chalcopyrite silver aluminum disulfide by r2SCAN meta-GGA => band gap pressure coefficient 52.6 meV/GPa, calculated bandgap volume deformation potential α$_V$ -3.70 eV, calculated direct-gap volume deformation potential a$_V$ -3.30 eV, inverse volume compressibility 70.3 GPa
CaPbTi$_2$O$_6$ (Amm2) by LC-ωPBE => calculated smallest direct gap 8.732 eV
Cu (Fm-3m), +1% biaxial strain in the (110) plane by DFT-LDA => atomic volume 11.1 Å³/atom; vs experiment: unstrained Cu (Fm-3m): volume = 11.81 Å³/atom (diffraction)
CdTe(110) [F-43m] with a BeF$_2$(10-11) [P3$_1$21] overlayer by r2SCAN+rVV10 => shortest interfacial contact distance 2.25 Å
amorphous Fe$_{59}$P$_{23}$W$_{11}$Nb$_7$ by r2SCAN meta-GGA (remark: a learned potential made the glass) => phonon heat capacity C$_v$(500 K) in the harmonic approximation 0.360 J/g·K, phonon heat capacity C$_v$(600 K) in the harmonic approximation 0.364 J/g·K
NiZnP$_2$ (P-3m1), (10-10)-oriented surface, ISPIN = 1 by r2SCAN meta-GGA => surface formation energy 0.45 J m-2
half-Heusler TiPtGe, uniaxially strained by +2% along [111] by PBEsol+DMFT => largest long-lived d-shell local moment in the paramagnetic state 0.034 μ_B, largest instantaneous d-electron local moment 1.573 μ_B
La$_{11}$Co$_4$Ga$_9$ (Cmmm) by r2SCAN meta-GGA => product of resistivity and electron mean free path along the least favourable axis 51.3 ×10⁻¹⁶ Ω m²
Hf$_2$FeCoSb$_2$ (P-4m2) by r2SCAN meta-GGA => B$_0$ 139 GPa
LaTa$_5$N$_4$ (P6$_3$/mmc) by r2SCAN meta-GGA => formation energy from the elements -1.01 eV atom⁻¹
In$_4$AlN$_2$As$_3$ (R3m), (11-20)-oriented surface, t$_{film}$ = 5.9 Å by HSE12 => calculated smallest direct gap 1.526 eV
monoclinic AlNbO4 (C2/m), +3% shear strain between [100] and [010] by DFT (PBEsol) (remark: doubtful) => CBM effective mass 1.30 m_0